Computed values

1. B1 Be7 Li2 Pd2 in R3m: r2SCAN K0 133 GPa
2. NaLi2NpBr8 in P-1: r2SCAN+rVV10 shifted to the HSE06 gap n (λ = 589 nm, E at 19° to a) 1.83, n(589 nm) at 38° from c 2.02, refractive index for 589 nm light polarised at an angle of 22° to the b-axis 2.33
3. Ir1 Rb1 S2 in R-3m: HSE06 calculated Eg 0.00 eV
4. Nb1 Pt2 V1 in Cmmm: r2SCAN maximum local spin magnetic moment μ_spin within a sphere 1.54 Bohr magnetons
5. Cu1 Li2 O2 in C2/m: r2SCAN K0 99 GPa
6. Bi1 Ru1 Te1 in P2_1/c: r2SCAN + spin-orbit coupling (remark: The undoped crystal's own electrons and holes change the coefficient by 10 μV/K or more up to 10¹⁹ per cm³ at 600 K and up to 10²⁰ at 900 K, and the second set's often at heavier doping and lower temperature too. Those values, of which some even have their sign reversed, hang on the gap, and on giving electrons and holes the same relaxation time. r2SCAN usually makes a gap too narrow. HSE06 gives these bands a gap of 0.76 eV) undoped Seebeck coefficient along the third-best conducting direction at 300 K 290 uV/K, undoped Seebeck coefficient along the third-best conducting direction at 600 K 147 uV/K, undoped Seebeck coefficient along the third-best conducting direction at 900 K 57 uV/K
7. Fe2 Hf1 Pd9 in P4/mmm: r2SCAN Fe-projected spin moment magnitude from a calculation with spin-orbit coupling 3.62 Bohr magnetons, total spin magnetization with SOC 8.97 μB per formula unit
8. As3 Cd3 Ge1 Hg3 S12 Tl1 in R3, temperature: 300: Boltzmann equation in r2SCAN+rVV10 average frequency-normalised phonon broadening at 300 K from r2SCAN including dispersion interactions 8.0 %
9. Se5 Sn3 Te1 in R3, ε_biax = +0.75% in the (0001) plane: LDA lowest zone-center optical phonon frequency (negative if imaginary) 56.35 1/cm
10. CaYAgSe3 in P21/m, at 300 K: r2SCAN 100 × F_cubic/F_harmonic at classical thermal displacements 21, percentage share of four-phonon interactions in the scattering of heat-conducting phonons 13, percentage of κ_lat carried by phonon coherences 18
11. Ga7 Ni3 in Im-3m: r2SCAN plasma energy ħω_p 4.9 eV, RMS Fermi speed 0.83 ×10⁶ m/s, ω_log 13 meV, coupling-weighted RMS phonon energy 16 meV, λ⟨ω²⟩ 86 meV², energy below which phonons contribute 50% of the EPC constant λ 13 meV
12. Am1 Cs1 Li1 O3 in Cmcm: r2SCAN spin polarisation of the current 100 %
13. Ni1 Pd1 Zn2 in Fm-3m: r2SCAN minimum Ni–Zn interatomic distance 2.55 Å, minimum Pd–Zn interatomic distance 2.55 Å
14. Fe2 Ge1 O5 in Ima2, (100)-oriented surface: r2SCAN E_vac − E_VBM 6.63 eV
15. Al1 In3 P4 in P-43m: HSE06 calculated smallest direct band-gap energy Eg,dir 2.07 eV, calculated band gap including spin-orbit coupling 2.04 eV [experimental value: Al1 In3 P4 (alloy, P63mc): band gap 2.05 eV (nanostructure, 300 K, cathodoluminescence)]
16. O4 S1 Sr1 in P6_422: r2SCAN root-mean-square displacement of strontium along the c axis at 298 K 0.085 Å, r.m.s. amplitude of thermal vibration of Sr transverse to the c-axis at T = 298 K 0.102 Å, root-mean-square displacement of sulfur along the c axis at 298 K 0.080 Å, r.m.s. amplitude of thermal vibration of S transverse to the c-axis at T = 298 K 0.104 Å, root-mean-square displacement of oxygen along the c axis at 298 K 0.107 Å, r.m.s. amplitude of thermal vibration of O transverse to the c-axis at T = 298 K 0.133 Å
17. Hf3RuZn2 in P4/mmm: r2SCAN formation enthalpy -0.43 eV/atom
18. Bi2 O5 Si1 in Cmc2_1: DD-r2SCANH calculated smallest direct gap 4.817 eV
19. Ge2 Y1 in I4/mmm: r2SCAN lowest zone-center optical phonon frequency (negative if imaginary) 104.0 1/cm
20. GaAl2As3 in C222: LDA lowest zone-center optical phonon frequency (negative if imaginary) 77.80 1/cm
21. C3 Cr1 Mo1 W1 in P-6: HISS D(E) averaged from about 0.2 eV below to about 0.2 eV above EF 0.135 states/eV per atom
22. Ni1 Pd3 Ti8 in P4/mmm: r2SCAN plasma frequency 4.20 eV, RMS Fermi velocity 4.18 ×10⁵ m/s, bulk resistivity × electron mean free path 12.0 ×10⁻¹⁶ Ω m², lowest Drude plasma frequency 3.21 eV, largest intraband plasma frequency 4.61 eV, resistivity–mean free path product along the best axis 9.97 ×10⁻¹⁶ Ω m²
23. Be1 Hg1 Te2 in Pmc2_1: r2SCAN+rVV10 Hg RMS displacement per axis at 298 K 0.150 Å, Be RMS displacement per axis at 298 K 0.123 Å, Te RMS displacement per axis at 298 K 0.111 Å
24. Ca2 Cl2 Fe2 O5 Sr1 in I4/mmm: r2SCAN K0 72 GPa